Simulation summary

| Crystal | Symmetry | System | experiment | Method | Mean atomic volume [A^3/atom] |
|---|---|---|---|---|---|
| hexagonal FeGe | P6/mmm | +1.5% biaxial strain in the (10-10) plane | unstrained FeGe (P213): volume 12.89 Å³/atom (diffraction) | HISS | 16.1 |
| LiScTe2 | P3m1 | - | - | hybrid DFT (HSE06) | 28.3 |
| Ba3S2Se | P-3m1 | - | - | WC | 33.1 |
| HKSe3 | P-1 | - | - | DFT-PBEsol | 25.5 |
| C36H30Br2MnO2P2 | P1 | - | - | r2SCAN+rVV10 | 11.1 |
| Ga5P3As2 | Cm | at 1 GPa | - | MACE-MPA-0 (machine-learned potential) | 21.6 |
| Zn2CdSe2Te | Cmc21 | - | - | PET-MAD-S 1.6 (machine-learned potential) | 26.4 |
| F2O6S2Sn | P2_1/c | - | volume 14.92 Å³/atom (diffraction) | r2SCAN+rVV10 | 14.1 |
| AuBrCa2O2 | R-3m | - | - | AM05 | 19.7 |
| S2Sc2Se3Zn2 | P-3m1 | - | - | HSE06+D3(BJ) | 22.4 |
| Au2CsF8Rb | Imm2 | - | - | DFT (r2SCAN) | 18.0 |
| MoN2Ti3 | Imm2 | - | - | DFT-PBEsol | 12.2 |
| CdSnZnSe3 | P3m1 | - | - | PET-OMat-S (machine-learned potential) | 23.6 |
| CrHgO6Se | C2 | - | - | DFT (r2SCAN) | 11.6 |
| Cl4HgPb2 | C2/m | - | - | r2SCAN+rVV10 | 33.9 |
| Mg2CdHgTe4 | P3m1 | - | - | r2SCAN+rVV10 | 34.1 |
| FeHf5Zn4 | P4/mmm | - | - | DFT (LDA) | 16.3 |
| Au2FrRb | Amm2 | - | - | DFT (r2SCAN) | 38.9 |
| As3Sc2Zr | Pnma | - | - | DFT (r2SCAN) | 20.4 |
| L12 AgPt3 | - | - | volume 14.83 Å³/atom (diffraction) | DFT-PBEsol | 15.3 |
| Al4AsBP4 | R3m | - | - | DFT-PBEsol | 19.2 |
| GaSn2Ge2 | I-4 | - | - | r2SCAN+rVV10 | 27.2 |
| LiGaTe2 (lithium gallium ditelluride) | R-3m | - | - | DFT-PBEsol | 23.8 |
| Al3CoTi2 | R-3m | under an applied pressure of 4 GPa | - | DFT (r2SCAN) | 14.2 |